Calculated properties

Formula & Symmetry & Functional & Equilibrium volume at room temperature [Å³/atom] & Theoretical density at a temperature of 300 K [g/cm^3] & Static bulk modulus [GPa] & Modulus of hydrostatic compression at a temperature of 0 K [GPa] & Modulus of hydrostatic compression at a temperature of 300 K [GPa] & C$_p$(300 K) [J/(mol K)] & experimental value \\
\hline
corundum-type Mg$_4$Ta$_2$O$_9$ & P$\bar{3}$c1 & r2SCAN & 10.90 & 6.12 & 163 & 158 & 155 & 280 & volume 10.82 Å³/atom (diffraction) \\
inverse spinel magnesium indium oxide (MgIn2O4) & P4$_1$22 & r2SCAN & 12.63 & 5.97 & 155 & 151 & 150 & 137.9 & - \\
orthorhombic Mg$_2$PN$_3$ & Cmc2$_1$ & r2SCAN & 10.90 & 3.09 & 159 & 155 & 154 & 95.4 & volume 10.87 Å³/atom (diffraction) \\
cubic NiSi$_2$ (nickel disilicide) & Fm$\bar{3}$m & r2SCAN & 13.17 & 4.83 & 162 & 158 & 155 & 65.4 & volume 13.17 Å³/atom (diffraction), density 4.83 g/cm³ \\
chalcopyrite copper aluminum ditelluride (CuAlTe2) & - & r²SCAN+rVV10 & 27.26 & 5.27 & 59 & 58 & 57 & 94.4 & density 5.47 g/cm³ (chalcopyrite, 298 K) \\
diamond-cubic germanium (Ge) & Fd$\bar{3}$m & r2SCAN & 22.98 & 5.25 & 71 & 70 & 69 & 23.1 & volume 22.63 Å³/atom (298 K, diffraction), density 5.32 g/cm³ (α), bulk modulus 75 GPa (diamond, single crystal, adiabatic), heat capacity 23.4 J/(mol K) (cubic, single crystal) \\